Calculated properties

## TaIr4Al5 (space group P4/mmm, no. 123)
DFT (r2SCAN) results
formation energy: -0.9 eV per atom

## IrRhP2S2 (space group P2_1, no. 4)
SCAN results
remark: doubtful: it includes the strain energy of another functional's geometry
formation energy: -0.9 eV per atom

## Sc2TeO6 (space group P321)
DFT (r2SCAN) results
formation energy: -2.7 eV per atom

## RaTe3 (space group P-42_1m, no. 113)
mBEEF results
formation energy: -1.0 eV per atom

## CoNb4S8 (space group P63/mmc)
r2SCAN+rVV10 results
formation energy: -1.2 eV per atom

## HfZrS2Se2 (space group C2/m, no. 12)
r2SCAN+rVV10 results
formation energy: -1.7 eV per atom

## Co4Ni2AlIn5 (space group I4/mmm, no. 139)
vdW-DF-cx results
formation energy: 0.0 eV per atom

## FeSn2 (space group C2/m, no. 12)
DFT (r2SCAN) results
formation energy: 0.2 eV per atom

## Ti9V15O56 (space group R3, no. 146)
r2SCAN+U results
formation energy: -2.6 eV per atom

## ZrGaAl (space group P4/nmm, no. 129)
MACE-MPA-0 (machine-learned potential) results
formation energy: -0.5 eV per atom

## Hf4ZrC4 (space group I4/m, no. 87)
DFT (r2SCAN) results
formation energy: -1.0 eV per atom

## SiSe (space group Fm-3m, no. 225)
RPA@r2SCAN results
formation energy: 0.1 eV per atom

## Ba3Hf2O7 (space group I4/mmm, no. 139)
DFT (r2SCAN) results
formation energy: -3.5 eV per atom

## Na5CoH8 (space group Cmmm, no. 65)
DFT (r2SCAN) results
formation energy: -0.3 eV per atom

## NiFe2I6Br2 (space group P-3, no. 147)
r2SCAN+U+rVV10 results
formation energy: -0.3 eV per atom

## Cr3CoAl4 (space group P4/mmm, no. 123)
DFT (r2SCAN) results
formation energy: -0.2 eV per atom

## U3Co2Ge7 (space group Cmmm, no. 65)
DFT (r2SCAN) results
formation energy: -0.4 eV per atom

## Na2Cu5Si4O14 (space group P-1)
r2SCAN+U results
formation energy: -2.1 eV per atom

## Fe3Si (space group Fm-3m)
revTPSS results
formation energy: -0.4 eV per atom
measured: formation enthalpy -81 kJ/mol

## InGa2Se4 (space group P-42m, no. 111)
r2SCAN+rVV10 results
formation energy: -0.6 eV per atom

## RuCuP (space group Pmn21)
DFT (r2SCAN) results
formation energy: -0.4 eV per atom

## ScAlTe2 (space group P-6m2, no. 187), 2/2 SL
mBEEF results
formation energy: -0.7 eV per atom

## CsIF2 (space group P6_3/mmc, no. 194)
r2SCAN+D3(BJ) results
remark: doubtful: it includes the strain energy of another functional's geometry
formation energy: -2.1 eV per atom

## Rb2Li2NpSe4 (space group C2/m)
r2SCAN+rVV10 results
formation energy: -1.6 eV per atom

## IrCu4 (space group Immm, no. 71)
SevenNet-l3i5 (machine-learned potential) results
formation energy: 0.1 eV per atom

## Ni4Pt5 (space group C2/m, no. 12)
DFT (r2SCAN) results
formation energy: -0.1 eV per atom

## CaPb2SnTe3S (space group Pm)
hybrid DFT (HSE06) results
remark: doubtful: it includes the strain energy of another functional's geometry
formation energy: -0.8 eV per atom

## C13H9ClN4OS (space group P-1, no. 2)
r2SCAN+rVV10 results
formation energy: 0.0 eV per atom

## Sc12Co6Ga (space group Im-3, no. 204)
DFT (r2SCAN) results
formation energy: -0.2 eV per atom

## V2Sb24O41 (space group P222)
DFT (r2SCAN) results
formation energy: -1.5 eV per atom

## ZrNiGeSi (space group Pmn2_1, no. 31)
PET-OMat-S (machine-learned potential) results
formation energy: -0.5 eV per atom

## MgAgSe2O6 (space group C2/m, no. 12)
rMS-RPBEl results
formation energy: -0.9 eV per atom